DFT results

trigonal MnNa2O8P2Sr (#164)
functional: PBEsol+DMFT
max. long-lived d moment (PM state): 4.848 Bohr magnetons
highest instantaneous on-site magnetic moment of the d electrons: 4.863 Bohr magnetons

tetragonal AgAuC2Ir2Lu4 (#139), +2.25% shear, axes [100] and [001]
functional: DFT (r2SCAN)
nearest-neighbor distance averaged over all atoms: 2.351 Å
distance from silver to the closest atom in its first coordination shell: 3.068 Å
longest Ag–neighbour distance in the first coordination sphere: 3.429 Å

tetragonal TiGa3(001)/hexagonal Ta3AlC2(0001) stack
functional: r2SCAN+rVV10
ideal work of separation (W_sep): 4.64 J m-2
closest atomic contact across the interface: 2.64 Å
work function of TiGa3 minus that of Ta3AlC2: -0.670 eV

monoclinic Cu2GeHgS2Se2 (#5), Pm_Hg defect, growth conditions most conducive to defect formation
functional: r2SCAN with HSE06 band edges
defect formation energy with EF halfway between the VBM and CBM: 1.21 eV

C2H6N4O (P21/c)
functional: r2SCAN+rVV10 shifted to the HSE06 gap
long-wavelength index of refraction: 1.67
ε_inf: 2.80
refractive index at a wavelength of 589 nm: 1.70
zero-frequency electronic birefringence Δn(0): 0.309
birefringence at a wavelength of 589 nm: 0.331
constringence: 38

triclinic Al9P9PbS36Te2 (#1)
functional: HSE06 with spin-orbit coupling
Eg^dir − Eg (HSE06+SOC): 0.20 eV

hexagonal ordered V2Sn0.5Ge0.5N (#187)
functional: DFT (r2SCAN)
V 3d orbital occupancy per atom: 3.8
normalized first moment of the occupied V 3d projected density of states about EF: -2.49 eV
Sn 5s orbital occupancy per atom: 1.4
normalized first moment of the occupied Sn 5s projected density of states about EF: -8.08 eV
Sn 5p orbital occupancy per atom: 2.8
normalized first moment of the occupied Sn 5p projected density of states about EF: -4.12 eV

rhombohedral Cu4Pt3 (#148)
functional: DFT (r2SCAN)
lightness (L*): 84
CIELAB a*: 0.00
b* coordinate in CIELAB colour space: 7
C*ab: 7

orthorhombic BBa3S7V (#62)
functional: r2SCAN+rVV10
vanadium electric field gradient (Vzz): -1.67 ×10²¹ V/m²
electric field gradient asymmetry η at the vanadium nucleus: 0.14
absolute value of eQV_zz/h at the vanadium nucleus: 2.11 MHz
highest V NQR frequency: 0.450 MHz
boron electric field gradient (Vzz): 2.49 ×10²¹ V/m²
electric field gradient asymmetry η at the boron nucleus: 0.15

tetragonal FeMnTi4 (#123)
functional: DFT (r2SCAN)
mean interband ε″ (800–2500 nm): 34

monoclinic Al5HfZn2 (#12)
functional: DFT (r2SCAN)
imaginary part of the dielectric constant due to interband transitions at 3 eV: 24
imaginary part of the dielectric constant due to interband transitions at 5 eV: 6.4

tetragonal strontium orthosilicate (#139)
functional: MACE-MPA-0 (machine-learned potential)
average volume per atom: 12.4 Å3/atom

BaAuNiSn2 (P4/nmm), (100) surface, 7.0 Å film
functional: DFT (LDA)
work function: 3.71 eV

orthorhombic AgK2P (#63)
functional: DD-r2SCANH with spin-orbit coupling
DD-r2SCANH minimum direct gap minus fundamental gap: 0.11 eV

orthorhombic CsCuNpPo3 (#63)
functional: r2SCAN+rVV10
absolute value of eQV_zz/h at the copper nucleus: 2.75 MHz
highest Cu NQR frequency: 1.38 MHz

tetragonal MoSi2(001)/tetragonal BaHfN2(001) stack
functional: r2SCAN+rVV10
closest atomic contact across the interface: 3.25 Å
interface dipole potential step ΔV: 2.45 eV

L12 Pd3V, (111)-oriented surface, 6.6 Å thick layer
functional: DFT (r2SCAN)
nearest-neighbor distance averaged over all atoms: 2.686 Å
slab thickness between the outermost nuclei: 4.459 Å
minimum distance between any two atoms: 2.661 Å

rhombohedral ordered HgSe0.8S0.2 (#160)
functional: r2SCAN+rVV10
remark: only rough, in a semimetal
second-highest principal plasma energy divided by the highest: 1

inverse spinel NFO (#74)
functional: B3LYP
remark: without LO-TO splitting
maximum zone-center phonon frequency (no LO-TO splitting): 687 cm⁻¹
experiment: NiFe2O4 (alloy, Fd-3m): highest zone-centre phonon 705 cm⁻¹ (295 K, polarized Raman)

zinc-blende ZnS, uniaxial strain ∥ [110]: +3%
functional: DFT (LDA)
average volume per atom: 18.7 Å3/atom
experiment: unstrained ZnS (F-43m): volume 19.09 Å³/atom (diffraction)

Al0.4375Ga0.5625As–Cd0.625Mg0.375S0.5625Se0.4375 heterointerface, coherently strained to (110)-oriented In0.6875Al0.3125P
functional: HSE06 + SOC
remark: this method failed a lab check: barrier for electrons
conduction band offset (Cd0.625Mg0.375S0.5625Se0.4375 relative to Al0.4375Ga0.5625As): -0.513 eV

monoclinic K3O10S2V (#4)
functional: r2SCAN shifted to the HSE06 gap
direct absorption edge (α = 1 μm⁻¹): 5.26 eV
calculated absorption threshold measured from the band-gap energy: 0.00 eV
direct absorption edge (α = 10 μm⁻¹): 5.41 eV
589 nm absorption coefficient due to k-conserving transitions: 0.00 per μm
ideal PCE at 0.5 μm absorber thickness (direct transitions only): 0.0 %

cubic SnTa (#198)
functional: DFT (r2SCAN)
heat of formation: 0.05 eV/atom

monoclinic CdC6O4Cl2·3H2O (#15), p-type carriers
functional: HSE06 + SOC
remark: The holes are so heavy that they may hop rather than move in bands, which the calculation assumes
thermoelectric power at 600 K and a carrier density of 1e+18 cm⁻³: 746 μV K⁻¹
thermoelectric power at 600 K and a carrier density of 1e+19 cm⁻³: 548 μV K⁻¹
thermoelectric power at 600 K and a carrier density of 1e+20 cm⁻³: 349 μV K⁻¹
thermoelectric power at 600 K and a carrier density of 1e+21 cm⁻³: 148 μV K⁻¹

RhSn2 on top of InP(001)
functional: r2SCAN with HSE06 band edges
remark: this method failed its lab check
barrier height ΦBn: 0.32 eV
barrier height ΦBp: 1.02 eV

monoclinic SSc4Se2Zn (#10)
functional: DFT (r2SCAN)
absolute value of eQV_zz/h at the sulfur nucleus: 1.25 MHz
highest S NQR frequency: 0.661 MHz

Mg7In (P-6m2)
functional: DFT (r2SCAN)
closest Mg–Mg contact distance: 3.15 Å
Mg–In nearest-neighbor distance: 3.16 Å

tetragonal Hg2S7Zn5 (#119)
functional: DFT (r2SCAN)
remark: doubtful
orientationally averaged electronic relative permittivity εr,∞: 6.435
isotropically averaged refractive index n(λ → ∞): 2.537

Fm-3m Cs2GeF6(111) on 6H SiC(0001)A, fit 2
functional: r2SCAN+rVV10 with HSE06 band edges
valence band offset (Cs2GeF6 relative to SiC): -5.84 eV
conduction band offset (Cs2GeF6 relative to SiC): 0.0366 eV

orthorhombic Al2Ga8La3Ni (#47)
functional: DFT (r2SCAN)
imaginary part of the dielectric constant due to interband transitions at 3 eV: 19
imaginary part of the dielectric constant due to interband transitions at 5 eV: 8.3

tetragonal AgBaGaMg2 (#107), La_Ba defect, 1/5 substitution
functional: hybrid DFT (HSE06)
DOS near EF (about ±0.4 eV): 0.547 states/eV per atom

trigonal Sb2SeY3 (#164)
functional: r2SCAN+rVV10
Y 4d orbital occupancy per atom: 2.0
normalized first moment of the occupied Y 4d projected density of states about EF: -3.33 eV
Sb 5s orbital occupancy per atom: 1.5
normalized first moment of the occupied Sb 5s projected density of states about EF: -9.74 eV
Sb 5p orbital occupancy per atom: 3.9
normalized first moment of the occupied Sb 5p projected density of states about EF: -2.85 eV